Calculated properties

Q: What does DFT-LDA give for Ga3AsSb2 [Imm2, no. 44]?
A: The atomic volume is 26 Å³ per atom.

Q: What does r²SCAN give for RbCoTe2 [P-3m1, no. 164]?
A: The atomic volume is 28 Å³ per atom.

Task: estimate the r2SCAN+rVV10 result for LiTlPu2Te4 [Cm, no. 8].
Answer: atomic volume 33 Å³ per atom

Q: What does rev-vdW-DF2 give for ThAsS [P4/nmm]?
A: The atomic volume is 22 Å³ per atom.

Task: estimate the r2SCAN+U result for Bi2MnTiO6 [Pc, no. 7].
Answer: atomic volume 13 Å³ per atom

Q: What does PET-MAD-S 1.6 (machine-learned potential) give for Zn7Se3Te4 [R3m, no. 160]?
A: The atomic volume is 26 Å³ per atom.

Task: estimate the HSE result for YCoZn4 [F-43m, no. 216] (at 2.5 GPa).
Answer: atomic volume 15 Å³ per atom

Q: What does r²SCAN give for BaSr4O5 [C2/m, no. 12]?
A: The atomic volume is 18 Å³ per atom.

Task: estimate the HSE result for Sn2Si2CGe3 [Amm2, no. 38] (at 8 GPa).
Answer: atomic volume 20 Å³ per atom

Q: What does r²SCAN give for MgPtGa [P6_3/mmc, no. 194]?
A: The atomic volume is 16 Å³ per atom.

Task: estimate the r²SCAN result for magnesium metagermanate [Pbca, no. 61] (-1.5% biaxial strain in the (001) plane).
Answer: atomic volume 11 Å³ per atom
Measurements on unstrained MgGeO3 (C2/c) find a volume of 10.88 Å³/atom (293 K, diffraction).

Q: What does r2SCAN+U give for MgMnO3 [R-3]?
A: The atomic volume is 10 Å³ per atom.

Q: What does EAM (force field) give for NiCo6Ag [P4/mmm, no. 123]?
A: The atomic volume is 12 Å³ per atom.

Q: What does MS-B86bl give for ScTa4Fe5 [P4/mmm, no. 123]?
A: The atomic volume is 14 Å³ per atom.

Task: estimate the GGA-PBEsol result for Ag2Cu3CoSn2 [Pm, no. 6] (at 8 GPa).
Answer: atomic volume 14 Å³ per atom

Q: What does GGA-PBEsol give for Si5C2Sn3 [Cm, no. 8]?
A: The atomic volume is 19 Å³ per atom.

Task: estimate the BEEF-vdW result for O [I4/mmm].
Answer: atomic volume 12 Å³ per atom

Task: estimate the rVV10 result for C10H8Br2Fe [P2_1, no. 4] (at 3 GPa).
Answer: atomic volume 10 Å³ per atom
Experimentally, C10H8Br2Fe (P21) at ambient pressure has a volume of 11.53 Å³/atom (100 K, diffraction).

Task: estimate the SCAN+rVV10 result for Sr2PtCu [R3m].
Answer: atomic volume 31 Å³ per atom

Q: What does GGA-PBEsol give for Zr6GeSb2 [P-6]?
A: The atomic volume is 21 Å³ per atom.

Q: What does r²SCAN give for Sc4C2AsS [P-6m2, no. 187]?
A: The atomic volume is 16 Å³ per atom.

Q: What does r2SCAN+U give for Cu2Cd(SeO3)2Cl2 [C2/c, no. 15]?
A: The atomic volume is 15 Å³ per atom.

Q: What does PET-OMat-S (machine-learned potential) give for Zr4W [I4/m, no. 87]?
A: The atomic volume is 22 Å³ per atom.

Task: estimate the r²SCAN result for Pb2Ge3C [Cm, no. 8] (at 6 GPa).
Answer: atomic volume 22 Å³ per atom

Task: estimate the PET-OMat-S (machine-learned potential) result for Ca2EuLa3Zn3In3 [Imm2, no. 44].
Answer: atomic volume 29 Å³ per atom

Q: What does r2SCAN+rVV10 give for C20H28CoN4O12 [P-1, no. 2]?
A: The atomic volume is 9 Å³ per atom.

Q: What does HSE give for 6H-Ba4Ta2O9 [P6_3/m, no. 176] (-1.2% uniaxial strain along [1-100])?
A: The atomic volume is 18 Å³ per atom.
When unstrained Ba4Ta2O9 (P63/m) is measured, the volume is 17.83 Å³/atom (diffraction).

Task: estimate the HSE12 result for HfPdZn2 [F-43m, no. 216].
Answer: atomic volume 16 Å³ per atom

Task: estimate the rVV10 result for PbCu2O2 [C2/c].
Answer: atomic volume 16 Å³ per atom
In experiments on it, the volume is 15.08 Å³/atom (diffraction).

Q: What does r2SCAN+rVV10 give for HgSb2F12 [P-1]?
A: The atomic volume is 14 Å³ per atom.

Task: estimate the r²SCAN result for defect chalcopyrite CdGa2Te4 [I-4].
Answer: atomic volume 33 Å³ per atom
Measurements on it find a volume of 31.32 Å³/atom (diffraction).

Task: estimate the r²SCAN result for Li5OsO6 [C2/m].
Answer: atomic volume 9 Å³ per atom